Simulation summary

gamma′-Ni3Al in Pm-3m by r²SCAN → E_form -0.42 eV atom⁻¹; vs experiment: formation enthalpy -160 kJ/mol (at room temperature, by solution calorimetry)
NiHfS2 in R3m by r2SCAN+rVV10 → E_form -1.20 eV atom⁻¹
Hg₂B₂O₅ in P2₁/m by r2SCAN+rVV10 → E_form -1.57 eV atom⁻¹
CuTaW₂ in P4mm by SevenNet-0 (machine-learned potential) → E_form 0.05 eV atom⁻¹
UPd₂Ga in Pnma by r²SCAN → E_form -0.62 eV atom⁻¹
UMn₂B₂ in I4/mmm by r²SCAN → E_form -0.25 eV atom⁻¹
stibivanite-2M (VSb₂O₅) by r2SCAN+U → E_form -1.73 eV atom⁻¹
CH3PBr2 in Cm by r2SCAN+D4 → E_form -0.27 eV atom⁻¹
K₃Co₂O₅ in P1 by r2SCAN+U → E_form -1.41 eV atom⁻¹
Na₂LiF₃ in Immm by GGA-PBEsol → E_form -2.76 eV atom⁻¹
KCeNi₂As₂ in P3̄m1 by GGA-PBE → E_form -0.69 eV atom⁻¹
Si3Ge in Cc by revPBE (remark: doubtful: it includes the strain energy of another functional's geometry) → E_form 0.21 eV atom⁻¹
rubidium monouranate (Rb₂UO₄) in I4/mmm by r²SCAN → E_form -2.84 eV atom⁻¹; vs experiment: formation enthalpy -1923 kJ/mol (298.15 K, solution calorimetry)
Mg2ScTaN4 in I-4m2 by r²SCAN → E_form -1.51 eV atom⁻¹
ZrGeC₂ in R3m by LDA (remark: doubtful: it includes the strain energy of another functional's geometry) → E_form 0.30 eV atom⁻¹
Mg₄H₅F₃ in Imm2 by GGA-PBE → E_form -1.41 eV atom⁻¹
CaB₂C₆ in Amm2 by r²SCAN → E_form -0.20 eV atom⁻¹
RuTcBr6 in P-31m by r2SCAN+rVV10 → E_form -0.49 eV atom⁻¹
lithium gallium disulfide (LiGaS₂) in P4̄m2 by vdW-DF3-opt2 → E_form -1.06 eV atom⁻¹
CoCr₂Se₄ in C2/m by r2SCAN+rVV10 → E_form -0.68 eV atom⁻¹
V5Co4Ge4 in I-42m by r²SCAN → E_form -0.28 eV atom⁻¹
cesium strontium chloride (CsSrCl₃) in Pnma by GGA-PBE → E_form -2.34 eV atom⁻¹
CsPt₂IrSe₆ in P3̄1m by r2SCAN+rVV10 → E_form -0.61 eV atom⁻¹
LiLuSe₂ in R3̄m by HSE → E_form -1.86 eV atom⁻¹